DFT results

We ran LC-ωPBE on NiAs-type magnesium telluride (P6_3/mmc, No. 194) (-1% uniaxial strain along [11-20]) and found that its calculated Eg^dir is 7.415 eV. Measurements on unstrained MgTe (F-43m) find a band gap of 3.67 eV (2 K).
When Pb5ZnSTe5 (P3m1, No. 156) is calculated with r2SCAN-L, the calculated Eg^dir is 1.150 eV.